Simulation summary

r2SCAN+rVV10 predicts that triclinic Tl2(IO3)I (space group P-1, no. 2) (no spin) has a volume per atom of 23 Å3/atom. DFT (PBE) gives La2Cd3Pb3 (space group Pmmm) a volume per atom of 29 Å3/atom. DFT (PBE) predicts that hexagonal close-packed Li has a volume per atom of 20 Å3/atom. Experimentally, Li (P63/mmc) has a volume of 21.34 Å³/atom (78 K, diffraction). vdW-DF3-opt2 predicts that monoclinic LuBiSe3 (space group P21/m, no. 11) has a volume per atom of 28 Å3/atom.